Band gap: calculated and measured

ScPdAuAl (F-43m). Experiment gives 0 eV (LiMgPdSn type, a metal, no gap). Calculations give 0.00 eV with r²SCAN.

palmierite-type Sr3V2O8. Measurements give 3.45 eV (powder, 295 K, UV-visible diffuse reflectance) and 3.75 eV (optical gap, powder, diffuse reflectance edge). Calculations give 6.15 eV with G0W0 with spin-orbit coupling, 4.11 eV with r²SCAN+rVV10, 3.61 eV with PBE, 4.48 eV with mBJ and 3.65 eV with PBEsol.

β-CuSCN (R3m). Measurements give 3.6 eV (beta, hexagonal (rhombohedral), powder, UV-visible absorption). Calculations give 1.97 eV with LDA, 3.31 eV with HSE03, 2.38 eV with r²SCAN, 2.08 eV with PBEsol and 3.11 eV with GW (G0W0 from PBEsol).

Pd3B (Pnma). Experiment gives 0 eV (metallic, no gap). Calculations give 0.00 eV with PBE, 0.00 eV with PBEsol, 0.00 eV with r²SCAN+rVV10 and 0.00 eV with r²SCAN.

La2Mn2O3Se2 (I4/mmm). Experiment gives 1.38 eV (optical gap, powder, absorption onset) and 1.56 eV (optical gap, single crystal, dark exciton). Calculations give 0.49 eV with WC, 0.46 eV with PBE, 1.31 eV with r²SCAN, 0.53 eV with LDA and 2.54 eV with HSE06.

Ir3Si5 (P21/c). Measurements give 1.2 eV (direct, optical). Calculations give 1.50 eV with HSE06 and 1.09 eV with r²SCAN.

Sr2CrNbO6 (Fm-3m). In the lab it is 2.36 eV (diffuse reflectance). Calculations give 3.27 eV with HSE06, 0.69 eV with PBE and 2.11 eV with r²SCAN+U.

rhombohedral Al4C3 (R-3m). In the lab it is 3.0 eV (approximate value), 2.3 eV (single crystal, optical absorption) and 2.0 eV (approximate value). Calculations give 2.85 eV with PBE0, 2.16 eV with HSE06, 2.10 eV with GW (G0W0 from PBE), 1.69 eV with r²SCAN and 2.26 eV with GW (G0W0 from HSE06).